formula; symmetry; case; observed; method; result
AlB2P3; I-4m2; -; -; GGA-PBEsol; "Voigt–Reuss–Hill shear modulus 92.25 GPa; polycrystalline Young's modulus (Hill) 224.3 GPa; stiffness matrix element C11 271.2 GPa; stiffness matrix element C12 34.05 GPa; stiffness matrix element C13 77.11 GPa"
rock-salt RbI; -; -; shear modulus = 4.99 GPa (rock salt, 295 K, Hill average of measured single-crystal constants, ultrasonic pulse), Young's modulus = 13.04 GPa (NaCl structure, polycrystal, 298 K, Voigt-Reuss-Hill average of single-crystal constants, from single-crystal elastic constants), C11 = 25.56 GPa (cubic, single crystal, 300 K), C12 = 3.4 GPa, C44 = 2.78 GPa (NaCl structure, single crystal, 298 K, adiabatic, ultrasonic); GGA-PBEsol; "Voigt–Reuss–Hill shear modulus 5.30 GPa; polycrystalline Young's modulus (Hill) 13.71 GPa; stiffness matrix element C11 27.35 GPa; stiffness matrix element C12 2.93 GPa; stiffness matrix element C44 2.79 GPa"
2H-SiC; -; biaxially strained by +4.5% in the (10-10) plane; "unstrained SiC (4H, P63mc): Poisson's ratio = 0.14 (single crystal, 298 K); unstrained SiC (phase not stated): shear modulus = 192 GPa (ceramic, armour-grade tile, density 3.154 g/cm3, ultrasonic), Young's modulus = 450 GPa (ceramic, 298 K)"; GGA-PBEsol; "Voigt–Reuss–Hill shear modulus 169.2 GPa; polycrystalline Young's modulus (Hill) 376.3 GPa; strain energy 65.88 meV/atom; average in-plane normal stress (+ tensile, − compressive) 21.26 GPa; Poisson's ratio (Hill) 0.112"
antifluorite K2S; -; -; -; DFT-LDA; "Voigt–Reuss–Hill shear modulus 10.69 GPa; polycrystalline Young's modulus (Hill) 27.88 GPa; stiffness matrix element C11 39.81 GPa; stiffness matrix element C12 15.63 GPa; stiffness matrix element C44 9.85 GPa; Poisson's ratio (Hill) 0.304"
ordered Ta0.5Nb0.5C; P-6m2; -; -; SevenNet-l3i5 (machine-learned potential); "Voigt–Reuss–Hill shear modulus 139.6 GPa; polycrystalline Young's modulus (Hill) 361.9 GPa; stiffness matrix element C11 454.3 GPa; stiffness matrix element C12 193.6 GPa; stiffness matrix element C13 165.6 GPa; stiffness matrix element C33 756.6 GPa"
ZnSiN2; P3m1; -; -; PET-OMAD-S (machine-learned potential); "Voigt–Reuss–Hill shear modulus 95.32 GPa; polycrystalline Young's modulus (Hill) 243.5 GPa; stiffness matrix element C11 322.9 GPa; stiffness matrix element C12 124.5 GPa; stiffness matrix element C13 89.39 GPa; stiffness matrix element C33 386.4 GPa"
AlInO3; Cm; -; -; MACE-MPA-0 (machine-learned potential); "Voigt–Reuss–Hill shear modulus 39.05 GPa; polycrystalline Young's modulus (Hill) 102.2 GPa; Poisson's ratio (Hill) 0.308; polycrystalline longitudinal sound velocity 5.133 km/s; isotropic aggregate V_S 2.703 km/s; elastic Debye temperature θ_D 395.3 K"
rock-salt NaF; Fm-3m; -; shear modulus = 31 GPa (rocksalt), Young's modulus = 76 GPa, C11 = 97 GPa (cubic, single crystal, 298 K), C12 = 21.05 GPa (300 K, ultrasonic pulse-echo), C44 = 27.94 GPa (300 K), Poisson's ratio = 0.24; GGA-PBEsol; "Voigt–Reuss–Hill shear modulus 31.51 GPa; polycrystalline Young's modulus (Hill) 77.79 GPa; stiffness matrix element C11 102.8 GPa; stiffness matrix element C12 21.77 GPa; stiffness matrix element C44 26.61 GPa; Poisson's ratio (Hill) 0.234"
KI; Fm-3m; -; shear modulus = 5.91 GPa (rock salt, single crystal, 300 K, Hill average of single-crystal constants, ultrasonic pulse), Young's modulus = 14 GPa, C11 = 27.1 GPa (cubic, single crystal, 300 K), C12 = 4.5 GPa (cubic, single crystal, 300 K), C44 = 3.7 GPa (cubic, single crystal, 298 K); GGA-PBEsol; "Voigt–Reuss–Hill shear modulus 6.11 GPa; polycrystalline Young's modulus (Hill) 15.70 GPa; stiffness matrix element C11 29.64 GPa; stiffness matrix element C12 3.46 GPa; stiffness matrix element C44 3.46 GPa"
Cd2BaP2; P-3m1; -; -; PET-OMAD-S (machine-learned potential); "Voigt–Reuss–Hill shear modulus 32.12 GPa; polycrystalline Young's modulus (Hill) 80.54 GPa; stiffness matrix element C11 104.3 GPa; stiffness matrix element C12 31.55 GPa; stiffness matrix element C13 33.34 GPa; stiffness matrix element C33 86.87 GPa"
ZnCa2P2; I4/mmm; -; -; PET-OMat-S (machine-learned potential); "Voigt–Reuss–Hill shear modulus 15.80 GPa; polycrystalline Young's modulus (Hill) 42.05 GPa; stiffness matrix element C11 78.23 GPa; stiffness matrix element C12 32.43 GPa; stiffness matrix element C13 11.04 GPa; stiffness matrix element C33 107.1 GPa"
Hg7SeSTe5; Cm; -; -; MACE-MPA-0+D3(BJ) (machine-learned potential); "Voigt–Reuss–Hill shear modulus 11.68 GPa; polycrystalline Young's modulus (Hill) 31.83 GPa; highest Gamma-point phonon wavenumber of the calculated cell 224.3 cm^-1; alloy formation enthalpy from the Cm parent compounds Hg7S2Te5 and Hg7Se2Te5 -0.212 meV/atom; Poisson's ratio (Hill) 0.363; polycrystalline longitudinal sound velocity 2.653 km/s"
ordered Ba0.75Sr0.25; Fm-3m; -; -; PET-OMAD-S (machine-learned potential); "Voigt–Reuss–Hill shear modulus 5.30 GPa; polycrystalline Young's modulus (Hill) 13.30 GPa; highest Gamma-point phonon wavenumber of the calculated cell 84.92 cm^-1; mixing energy relative to Ba and Sr in the Im-3m structure 1.030 meV/atom; Poisson's ratio (Hill) 0.254; polycrystalline longitudinal sound velocity 2.088 km/s"
SnPbSi6; P-42m; on the lattice of SnGeSi6; -; MACE-MPA-0 (machine-learned potential); "Voigt–Reuss–Hill shear modulus 25.15 GPa; polycrystalline Young's modulus (Hill) 69.75 GPa; stiffness matrix element C11 125.7 GPa; stiffness matrix element C12 87.17 GPa; stiffness matrix element C13 91.42 GPa; stiffness matrix element C33 133.5 GPa"
ordered TaAs0.25P0.75; C2; -; -; PET-OMAD-S (machine-learned potential); "Voigt–Reuss–Hill shear modulus 104.3 GPa; polycrystalline Young's modulus (Hill) 265.9 GPa; highest Gamma-point phonon wavenumber of the calculated cell 401.6 cm^-1; alloy formation enthalpy from the I41md parent compounds TaP and TaAs 9.282 meV/atom; Poisson's ratio (Hill) 0.275; polycrystalline longitudinal sound velocity 5.369 km/s"
ordered SrAl1.5In0.5S4; Pm; -; -; PET-OMat-S+D3(BJ) (machine-learned potential); "Voigt–Reuss–Hill shear modulus 24.24 GPa; polycrystalline Young's modulus (Hill) 60.40 GPa; highest Gamma-point phonon wavenumber of the calculated cell 497.6 cm^-1; alloy formation enthalpy from the Cccm parent compounds SrIn2S4 and SrAl2S4 10.66 meV/atom; Poisson's ratio (Hill) 0.246; polycrystalline longitudinal sound velocity 4.767 km/s"
zinc-blende BP; F-43m; -; shear modulus = 136 GPa, Young's modulus = 362 GPa (polycrystal, nanoindentation), C11 = 315 GPa (zincblende), C12 = 100 GPa (zincblende, 298 K, Brillouin scattering), C44 = 160 GPa (293 K); GGA-PBEsol; "Voigt–Reuss–Hill shear modulus 163.6 GPa; polycrystalline Young's modulus (Hill) 371.1 GPa; stiffness matrix element C11 346.0 GPa; stiffness matrix element C12 80.69 GPa; stiffness matrix element C44 188.1 GPa"
LT-PtTiGe; -; at 12 GPa; -; GGA-PBEsol; "Voigt–Reuss–Hill shear modulus 69.92 GPa; polycrystalline Young's modulus (Hill) 189.8 GPa; stiffness matrix element C11 282.8 GPa; stiffness matrix element C12 191.7 GPa; stiffness matrix element C44 93.18 GPa"
Mg2Si; Fm-3m; -; shear modulus = 47.6 GPa (single crystal, isotropic average of measured single-crystal elastic constants), Young's modulus = 110 GPa (resonant ultrasound), C11 = 121 GPa (300 K), C12 = 22 GPa (single crystal, 298 K, adiabatic), C44 = 46.4 GPa, Poisson's ratio = 0.18; GGA-PBEsol; "Voigt–Reuss–Hill shear modulus 46.78 GPa; polycrystalline Young's modulus (Hill) 109.9 GPa; stiffness matrix element C11 119.3 GPa; stiffness matrix element C12 24.67 GPa; stiffness matrix element C44 46.41 GPa; Poisson's ratio (Hill) 0.174"
BAsO4; I-4; lattice parameters set to BPO4 values; -; GGA-PBEsol; "Voigt–Reuss–Hill shear modulus 41.41 GPa; polycrystalline Young's modulus (Hill) 103.9 GPa; stiffness matrix element C11 132.6 GPa; stiffness matrix element C12 2.96 GPa; stiffness matrix element C13 67.35 GPa"
ZnSrSbF; P4/nmm; -; -; GGA-PBEsol; "Voigt–Reuss–Hill shear modulus 11.72 GPa; polycrystalline Young's modulus (Hill) 32.65 GPa; stiffness matrix element C11 105.4 GPa; stiffness matrix element C12 28.53 GPa; stiffness matrix element C13 35.03 GPa; stiffness matrix element C33 61.84 GPa"
Y3LaAs4; Pm-3m; -; -; GGA-PBEsol; "Voigt–Reuss–Hill shear modulus 50.37 GPa; polycrystalline Young's modulus (Hill) 124.5 GPa; highest Gamma-point phonon wavenumber of the calculated cell 203.4 cm^-1; alloy formation enthalpy from the Fm-3m parent compounds YAs and LaAs 33.79 meV/atom; Poisson's ratio (Hill) 0.236; polycrystalline longitudinal sound velocity 4.990 km/s"
AlSc2N3; I4/mmm; -; -; GGA-PBEsol; "Voigt–Reuss–Hill shear modulus 166.9 GPa; polycrystalline Young's modulus (Hill) 398.8 GPa; stiffness matrix element C11 448.4 GPa; stiffness matrix element C12 67.86 GPa; stiffness matrix element C13 130.0 GPa"
tetragonal GeO2; -; -; shear modulus = 150 GPa (tetragonal, isotropic average), Young's modulus = 378 GPa (tetragonal), C11 = 337.2 GPa (single crystal, ultrasonics), C12 = 188.2 GPa (rutile structure, 298 K), C13 = 187.4 GPa (rutile structure, 298 K), C33 = 599.4 GPa (rutile structure, 298 K); GGA-PBEsol; "Voigt–Reuss–Hill shear modulus 132.4 GPa; polycrystalline Young's modulus (Hill) 333.1 GPa; stiffness matrix element C11 290.8 GPa; stiffness matrix element C12 172.3 GPa; stiffness matrix element C13 166.7 GPa; stiffness matrix element C33 535.6 GPa"
2H-SnS2; -; -; -; PBE+D3(BJ); "Voigt–Reuss–Hill shear modulus 23.48 GPa; polycrystalline Young's modulus (Hill) 57.97 GPa; stiffness matrix element C11 126.9 GPa; stiffness matrix element C12 33.09 GPa; stiffness matrix element C13 14.24 GPa"
NbRhCoAl; P4mm; -; -; MACE-MPA-0 (machine-learned potential); "Voigt–Reuss–Hill shear modulus 86.23 GPa; polycrystalline Young's modulus (Hill) 226.5 GPa; stiffness matrix element C11 306.9 GPa; stiffness matrix element C12 117.6 GPa; stiffness matrix element C13 164.1 GPa; stiffness matrix element C33 324.5 GPa"
TiZr2Ba3O9; P-3m1; -; -; MACE-MPA-0+D3(BJ) (machine-learned potential); "Voigt–Reuss–Hill shear modulus 91.12 GPa; polycrystalline Young's modulus (Hill) 229.2 GPa; highest Gamma-point phonon wavenumber of the calculated cell 768.8 cm^-1; Poisson's ratio (Hill) 0.258; polycrystalline longitudinal sound velocity 6.785 km/s; isotropic aggregate V_S 3.877 km/s"
W2NbCN2; P3m1; -; -; PET-OMat-S (machine-learned potential); "Voigt–Reuss–Hill shear modulus 196.7 GPa; polycrystalline Young's modulus (Hill) 494.7 GPa; stiffness matrix element C11 616.3 GPa; stiffness matrix element C12 199.0 GPa; stiffness matrix element C13 180.7 GPa; stiffness matrix element C33 710.1 GPa"
LiI; Fm-3m; -; shear modulus = 10.89 GPa (NaCl structure, polycrystal, 298 K, Voigt-Reuss-Hill average of single-crystal constants, from single-crystal elastic constants), Young's modulus = 27.45 GPa (NaCl structure, polycrystal, 298 K, Voigt-Reuss-Hill average of single-crystal constants, from single-crystal elastic constants), C11 = 28.5 GPa (single crystal, 298 K), C12 = 14 GPa (single crystal, 298 K), C44 = 13.5 GPa (300 K); GGA-PBEsol; "Voigt–Reuss–Hill shear modulus 15.14 GPa; polycrystalline Young's modulus (Hill) 37.17 GPa; stiffness matrix element C11 42.85 GPa; stiffness matrix element C12 12.70 GPa; stiffness matrix element C44 15.19 GPa"
SrCa3F8; Pm-3m; -; -; GGA-PBEsol; "Voigt–Reuss–Hill shear modulus 39.17 GPa; polycrystalline Young's modulus (Hill) 101.6 GPa; highest Gamma-point phonon wavenumber of the calculated cell 393.1 cm^-1; alloy formation enthalpy from the Fm-3m parent compounds CaF2 and SrF2 11.82 meV/atom; Poisson's ratio (Hill) 0.297; polycrystalline longitudinal sound velocity 6.174 km/s"
SnGaCaH; P3m1; -; -; PET-OMAD-S (machine-learned potential); "Voigt–Reuss–Hill shear modulus 25.31 GPa; polycrystalline Young's modulus (Hill) 64.00 GPa; stiffness matrix element C11 98.94 GPa; stiffness matrix element C12 36.79 GPa; stiffness matrix element C13 28.37 GPa; stiffness matrix element C33 49.80 GPa"
wurtzite InAs; -; -; InAs (F-43m): shear modulus = 29.5 GPa (isotropic average of measured elastic constants), Young's modulus = 74 GPa; PET-OMAD-S (machine-learned potential); "Voigt–Reuss–Hill shear modulus 24.34 GPa; polycrystalline Young's modulus (Hill) 63.20 GPa; stiffness matrix element C11 85.89 GPa; stiffness matrix element C12 39.14 GPa; stiffness matrix element C13 30.41 GPa; stiffness matrix element C33 98.50 GPa"